DFT results

Q: What does r2SCAN meta-GGA give for ZnLaGe (space group P-6m2)?
A: The bare intraband plasma frequency ħω_p is 3.40 eV, the minimum unscreened ħω_p over polarizations is 2.95 eV, the lowest plasmon energy is 0.73 eV, the onset of interband transitions is 0.94 eV, the width of the transparent window on the high-energy side of the plasmon is 0.20 eV and the solar-weighted absorptance of an optically thick sample is 54 %.

Q: What does r2SCAN meta-GGA give for LaPtAg2 (space group Cmcm)?
A: The ρλ along the worst axis is 47.9 ×10⁻¹⁶ Ω m².

Task: estimate the DFT (PBEsol) result for CsO3 (space group P2_1) (cell parameters taken from RbO3) (remark: without LO-TO splitting).
Answer: highest Γ-point phonon frequency 1072 cm⁻¹

Q: What does r2SCAN meta-GGA give for SrPoO3 (space group Pna2_1)?
A: The formation energy E_f of the most favorable swap defect between two different elements is 0.69 eV.

Q: What does DFT (PBEsol) give for BeNaKGeCl6 (space group R3) ((0001) in-plane biaxial strain of +2%) (remark: doubtful)?
A: The me* is 1.25 mₑ.

Q: What does r2SCAN with HSE06 band edges give for a vacant O site in SnBiSbO6 (space group P-31c) (in the growth environment that most promotes this defect) (remark: further charges may be stable)?
A: The ΔEf(q = +2) with the Fermi energy at the VBM is -1.47 eV, the ΔEf(q = +1) with the Fermi energy at the VBM is 0.24 eV, the ΔEf(q = 0) with the Fermi energy at the VBM is 1.64 eV, the ΔEf(q = -1) with the Fermi energy at the VBM is 4.72 eV and the ΔEf(q = -2) with the Fermi energy at the VBM is 7.69 eV.

Task: estimate the r2SCAN+rVV10 result for PuTbK2Te4 (space group P2/m).
Answer: density of states effective mass for electrons 14 mₑ, effective density of states at the conduction band edge at 300 K 1.3e+21 cm^-3, energy offset of the next same-spin conduction band 0.00 eV, mh* 0.67 mₑ, hole DOS mass mdh 0.80 mₑ and Nv at 300 K 1.8e+19 cm^-3

Task: estimate the r2SCAN meta-GGA result for Zn11CuSc (space group C2/m).
Answer: Sc 3d orbital occupancy per atom 2.4, occupied Sc 3d band center relative to the Fermi level -1.52 eV, Cu 3d orbital occupancy per atom 9.8, occupied Cu 3d band center relative to the Fermi level -3.55 eV, Zn 3d orbital occupancy per atom 10 and occupied Zn 3d band center relative to the Fermi level -7.77 eV

Task: estimate the r2SCAN meta-GGA result for NiCo3Y2P4 (space group P-4m2) (remark: metallic, and in good metals electrons carry most of the heat).
Answer: Pugh's ratio B/G 1.81, longitudinal sound velocity vL 6.62 km s⁻¹, transverse sound velocity 3.74 km s⁻¹, Debye sound velocity vD 4.16 km s⁻¹, θD 515 K and minimum lattice thermal conductivity κ_min 1.4 W/(m K)

Task: estimate the r2SCAN meta-GGA result for ScIrGa2 (space group Cmcm).
Answer: shear modulus 38.4 GPa, modulus of elasticity in tension 105 GPa, ν 0.37, crystallographic density Dx 9.35 g/cm3, inverse volume compressibility 125 GPa and A^U 3.0

Task: estimate the r2SCAN meta-GGA result for PdCu4Zn5 (space group P4/mmm).
Answer: single-crystal elastic constant C11 143 GPa, single-crystal elastic constant C12 138 GPa, single-crystal elastic constant C13 135 GPa, single-crystal elastic constant C33 149 GPa, single-crystal elastic constant C44 94.2 GPa and single-crystal elastic constant C66 94.4 GPa

Task: estimate the r2SCAN meta-GGA result for SrCaFe2As2F2 (space group P4mm).
Answer: magnetization M 0.0 Bohr magnetons per atom

Q: What does r2SCAN with HSE06 band edges give for the N self-interstitial in GaCa6N5 (space group P6_3/mcm) (remark: further charges may be stable)?
A: The unpaired-spin count for q = +3 is 0.00, the unpaired-spin count for q = +2 is 1, the unpaired-spin count for q = +1 is 2 and the unpaired-spin count for q = 0 is 1.

Q: What does r2SCAN + spin-orbit coupling give for conduction electrons in Al2(SO4)(OH)3Cl·6H2O (space group C2/c)?
A: The thermoelectric power at 900 K and a carrier density of 1e+18 cm⁻³ is -549 μV K⁻¹, the thermoelectric power at 900 K and a carrier density of 1e+19 cm⁻³ is -352 μV K⁻¹ and the thermoelectric power at 900 K and a carrier density of 1e+20 cm⁻³ is -168 μV K⁻¹.

Task: estimate the r2SCAN + spin-orbit coupling result for ScSbSe3 (space group R3m) (remark: The undoped crystal's own electrons and holes change the coefficient by 10 μV/K or more up to 10¹⁸ per cm³ at 900 K, and the second set's often at heavier doping and lower temperature too. Those values hang on the gap, and on giving electrons and holes the same relaxation time. r2SCAN usually makes a gap too narrow. HSE06 gives these bands a gap of 0.98 eV).
Answer: σ/τ (undoped, 600 K) 0.0014 ×10¹⁸ per Ω m s and σ/τ (undoped, 900 K) 0.038 ×10¹⁸ per Ω m s

Task: estimate the HSE06 hybrid DFT result for SrNbNO2 (space group P4mm).
Answer: volume 14 Å^3/atom

Task: estimate the r2SCAN shifted to the HSE06 gap result for CuSc2InS4 (space group Cmcm).
Answer: refractive index along the a axis at 589 nm 3.52, refractive index nb at 589 nm 3.18 and refractive index at 589 nm for light polarized along c 3.47

Q: What does r2SCAN meta-GGA give for WMoRu6 (space group P-6m2)?
A: The volume-specific absorption cross-section σ_abs/V of a small sphere in H₂O (400–700 nm) is 6.2 μm²/μm³ and the volume-specific absorption cross-section σ_abs/V of a small sphere in H₂O (700–1350 nm) is 3.2 μm²/μm³.

Task: estimate the r2SCAN+rVV10 result for non-crystalline Sn0.76Zn0.14In0.1O1.81 (remark: a learned potential made the glass; this method failed its lab check; its conductivities tend to be low).
Answer: Allen-Feldman thermal conductivity at 600 K 0.959 W/(m K)

Q: What does r2SCAN+rVV10 give for Bi3Te2Cl10 (space group P-1)?
A: The E_f is -1.0 eV/atom.

Q: What does r2SCAN + spin-orbit coupling give for AgCs4I2Cl (space group P2/m)?
A: The SOC-corrected r2SCAN band gap is 2.43 eV.

Q: What does r2SCAN meta-GGA give for HfRhKS3 (space group P2_1/m)?
A: The L* is 53, the redness (a*) is 1, the b* coordinate in CIELAB colour space is -10 and the C* value in CIELAB color space is 10.

Q: What does r2SCAN meta-GGA give for the (011) surface of YbCuW2O8 (space group P2/c) (ending in O (out of CuO) over half a plane of O, Cu (out of CuO) and W)?
A: The surface energy per unit area is 0.7 J m⁻².

Task: estimate the r2SCAN meta-GGA result for MgCa2BaSi2O8 (space group P-3).
Answer: Frohlich parameter (hole) 9.4 and dimensionless Fröhlich coupling strength for conduction electrons 2.5

When unstrained Bi2Mg2Ca (P-3m1) is measured, the thermal conductivity is 2.91 W/(m K) (polycrystal, 295 K, less the electrons' part, measured total less Wiedemann-Franz electronic part).
Q: What does r2SCAN meta-GGA give for Bi2Mg2Ca (space group P-3m1) ((0001) in-plane biaxial strain of +0.75%)?
A: The lowest zone-centre optic mode frequency (negative when imaginary) is 58.09 cm⁻¹, the average κL at 300 K is 4.518 W/(m K), the in-plane (⊥ c) lattice thermal conductivity at 300 K is 4.606 W/(m K), the phonon thermal conductivity along the c-axis at 300 K is 4.343 W/(m K) and the average κL at 300 K (isotopically pure) is 4.544 W/(m K).

Task: estimate the r2SCAN meta-GGA result for Ga3FeTa2 (space group P6_3/mmc).
Answer: shear modulus 106 GPa, modulus of elasticity in tension 266 GPa, ν 0.25, crystallographic density Dx 11.9 g/cm3, inverse volume compressibility 180 GPa and A^U 0.02

Task: estimate the r2SCAN + spin-orbit coupling result for hexagonal WSi2 (space group P6222) (remark: The undoped crystal's own electrons and holes change the coefficient by 10 μV/K or more up to 10¹⁹ per cm³ at 300 K, up to 10²⁰ at 600 K and up to 10²⁰ at 900 K, and the second set's often at heavier doping and lower temperature too. Those values, of which some even have their sign reversed, hang on the gap, and on giving electrons and holes the same relaxation time. HSE06 gives these bands a gap of 0.41 eV).
Answer: relaxation-time-normalized electrical conductivity of the undoped crystal parallel to the a axis at 300 K 0.36 ×10¹⁸ per Ω m s, relaxation-time-normalized electrical conductivity of the undoped crystal parallel to the a axis at 600 K 2.5 ×10¹⁸ per Ω m s, relaxation-time-normalized electrical conductivity of the undoped crystal parallel to the a axis at 900 K 6.5 ×10¹⁸ per Ω m s, σcc/τ at zero doping and T = 300 K 0.45 ×10¹⁸ per Ω m s, σcc/τ at zero doping and T = 600 K 3.1 ×10¹⁸ per Ω m s and σcc/τ at zero doping and T = 900 K 8.4 ×10¹⁸ per Ω m s

Task: estimate the r2SCAN+U+rVV10 result for Fe9O10 (space group P-1).
Answer: crystallographic density Dx 5.46 g/cm3 and energy above the convex hull of competing phases 48 meV atom⁻¹

Task: estimate the r2SCAN shifted to the HSE06 gap result for IrRuF6 (space group R-3).
Answer: calculated E_onset − Eg 0.04 eV, photon energy at which the direct absorption coefficient reaches 10 μm⁻¹ 2.51 eV, coefficient of direct absorption for 589 nm light 0.00 per μm and ideal solar cell efficiency for a 0.5 μm thick absorber with direct absorption only 12.2 %

Task: estimate the r2SCAN+rVV10 shifted to the HSE06 gap result for Zr3Cs4Se14 (space group C2/c).
Answer: calculated E_onset − Eg 0.01 eV, photon energy at which the direct absorption coefficient reaches 10 μm⁻¹ 2.66 eV, coefficient of direct absorption for 589 nm light 0.00 per μm and ideal solar cell efficiency for a 0.5 μm thick absorber with direct absorption only 16.2 %

Task: estimate the r2SCAN meta-GGA result for CdCuKF6 (space group Imma).
Answer: K 3p orbital occupancy per atom 6.0, DOS-weighted average of E − E_VBM over occupied K 3p states -9.90 eV, Cu 3d orbital occupancy per atom 8.7, DOS-weighted average of E − E_VBM over occupied Cu 3d states -3.45 eV, Cd 4d orbital occupancy per atom 10 and DOS-weighted average of E − E_VBM over occupied Cd 4d states -5.17 eV

Q: What does r2SCAN meta-GGA give for AlCu6Y12 (space group Im-3)?
A: The Vzz at the Al nucleus is 0.00 ×10²¹ V/m².